Crystal	Space group	Case	Theory	Remark	Result	experiment
tetragonal CoTaWO6	P42nm, tetragonal	-	r2SCAN+U	-	number of electrons in occupied 2p states per O atom 5.0; O 2p-band center vs. VBM (occupied states) -4.24 eV	-
monoclinic Ca6ON2F3	C2/m, monoclinic	-	r2SCAN meta-GGA	-	G 23.8 GPa; Young's modulus 64.2 GPa; ν 0.35; ρ 3.01 g/cm^3; bulk modulus (K) 68.2 GPa; universal elastic anisotropy index 24	-
orthorhombic FrAgNpSe3	Cmcm, orthorhombic	-	r2SCAN+rVV10 shifted to the HSE06 gap	-	computed blueshift of the absorption onset from the bandgap 0.21 eV; direct absorption edge (α = 10 μm⁻¹) 2.17 eV; α_direct at λ = 589 nm 3.7 per μm; ideal solar cell efficiency for a 0.5 μm thick absorber with direct absorption only 19.8 %	-
orthorhombic Tl2Ca3O6	Pbam, orthorhombic	-	r2SCAN meta-GGA	-	average Tl Bader charge 1.47 e; average Ca Bader charge 1.58 e; average O Bader charge -1.28 e	-
tetragonal NdCdSn	I4/mmm, tetragonal	-	r2SCAN meta-GGA	-	G 37 GPa; Young's modulus 92 GPa	-
monoclinic MgAu8In2	C2/m, monoclinic	-	r2SCAN meta-GGA	-	⟨ε2^inter⟩ (800–2500 nm) 52	-
AgMg2InO4	I-42m	-	DFT (PBEsol)	-	volume per atom 14 A^3/atom	-
monoclinic Ba3In2(PO4)4	P21/c, monoclinic	-	r2SCAN meta-GGA	-	ΔEf -2.7 eV atom⁻¹	-
cubic NbCoRuSn	F-43m, cubic	-	r2SCAN meta-GGA	-	magnitude of the Co spin magnetic moment with spin-orbit coupling 1.69 μB; magnitude of the Ru spin magnetic moment with spin-orbit coupling 0.26 μB; total spin magnetic moment with spin-orbit coupling 2.00 μB per formula unit	-
I-4 Cu2ZnSnS4(100)/F-43m ZnS(100) stack	-	-	r2SCAN+rVV10	-	shortest distance across the interface 2.26 Å	-
amorphous 25.8In2O3–40.3SnO2–34ZnO (mol%)	-	-	r2SCAN+rVV10	a learned potential made the glass	mass density 6.53 g/cm^3	-
amorphous P2O5 on InAs	-	-	dielectric-dependent PBE0	a learned potential made the glass; this method failed its lab check	computed Eg,ins 8.908 eV	-
hexagonal HfZrCu4Al2	P-6m2, hexagonal	-	r2SCAN meta-GGA	-	G 78.8 GPa; Young's modulus 200 GPa; ν 0.27; ρ 7.94 g/cm^3; bulk modulus (K) 143 GPa; universal elastic anisotropy index 0.00	-
rhombohedral BaIrF6	R-3m, rhombohedral	-	DFT-LDA	-	volume per atom 14 A^3/atom	BaIrF6 (R-3): volume = 14.38 Å³/atom (293 K, diffraction)
tetragonal FeCoNi8	P4/m, tetragonal	-	HSE06 hybrid DFT	-	net magnetization 1.2 μB per atom	-
stannite CuZn2GaS4	-	substitutional aluminum impurity at the zinc site (Al_Zn)	r2SCAN with HSE06 band edges	-	unpaired electron number in the q = +1 state 0.00; unpaired electron number in the q = 0 state 1; unpaired electron number in the q = -1 state 0.00	-
MgCuGaTe3	Cm	on the lattice of MgCuInTe3	B1WC	-	computed min. direct gap 1.069 eV	-
cubic TaIrSn	F-43m, cubic	-	r2SCAN meta-GGA	-	lowest optical-branch frequency at the BZ center (negative for an imaginary mode) 159.1 cm^-1; average lattice thermal conductivity at 300 K 21.01 W/mK; directionally averaged lattice thermal conductivity at 300 K without isotope scattering 21.44 W/mK	-
rhombohedral MgReF6	R-3, rhombohedral	external pressure of 10 GPa	DFT (PBEsol)	-	net magnetization 0.4 μB per atom	-
Cs2RbTlCl4	I4/mmm	-	PBEsol+D3(BJ)	-	lowest optical-branch frequency at the BZ center (negative for an imaginary mode) -28.19 cm^-1	-
monoclinic BiSbTe3	P21/m, monoclinic	ultrathin sheet, 1 monolayer	rev-vdW-DF2	-	surface ionization potential 5.4 eV	-
a-Sb39Ge8Te53	-	-	r2SCAN+rVV10	a learned potential made the glass; this method failed its lab check; its conductivities tend to be low	kAF (T = 600 K) 0.161 W/mK	-
cubic Ba2CrTaS6	Fm-3m, cubic	-	r2SCAN meta-GGA	-	energy above the hull (EAH) 85 meV/atom; cohesive energy (E_coh) 4.94 eV atom⁻¹; ρ 5.18 g/cm^3; formation energy E_f calculated with spin–orbit coupling (SOC) -1.611 eV atom⁻¹	-
Sc3Se	Pnma	-	r2SCAN meta-GGA	-	volume per atom 22 A^3/atom	-
trigonal BaZnO2	P3121, trigonal	uniaxial strain ∥ [1-100]: -1%	HSE06 hybrid DFT	-	computed band-gap energy 4.0 eV	-
triclinic Al8O7Cl8	P-1, triclinic	-	r2SCAN+rVV10	-	ρ 2.89 g/cm^3; decomposition energy ΔEd (compound minus competing phases) 66 meV/atom; cohesive energy (E_coh) 5.13 eV atom⁻¹	-
monoclinic CuMg(SeO4)2	P21/c, monoclinic	-	HSE06 hybrid DFT	-	computed band-gap energy 4.2 eV	-
Si5S6	C2/m	+1.6% uniaxial strain along [100]	PET-OMAD-S (machine-learned potential)	-	volume per atom 17 A^3/atom	-
monoclinic Zn3Sb2	C2/m, monoclinic	-	r2SCAN + spin-orbit coupling	The undoped crystal's own electrons and holes change the coefficient by 10 μV/K or more up to 10²⁰ per cm³ at 300 K, up to 10²⁰ at 600 K and up to 10²⁰ at 900 K, and the second set's often at heavier doping and lower temperature too. Those values, of which some even have their sign reversed, hang on the overlap, and on giving electrons and holes the same relaxation time. r2SCAN can close a real gap. HSE06 gives these bands no gap	intrinsic electrical conductivity divided by the relaxation time at 300 K 8.8 ×10¹⁸ per Ω m s; intrinsic electrical conductivity divided by the relaxation time at 600 K 12 ×10¹⁸ per Ω m s; intrinsic electrical conductivity divided by the relaxation time at 900 K 14 ×10¹⁸ per Ω m s	-
orthorhombic Ca5Ga2As6	Pbam, orthorhombic	-	G0W0 from r2SCAN (with r2SCAN's spin-orbit coupling added)	-	computed direct bandgap Eg,dir (G0W0 with SOC) 0.94 eV; computed ΔEg (direct minus fundamental, SOC-corrected G0W0) 0.00 eV	-
BaHf(PO4)2	C2/m	-	r2SCAN with HSE06 band edges	only lower bounds	n-type doping limit below the CBM 1.75 eV	-
rhombohedral AuIn2Cu2Sb	R-3m, rhombohedral	-	DFT (PBEsol)	without LO-TO splitting	maximum zone-center phonon frequency (no LO-TO splitting) 152 cm^-1	-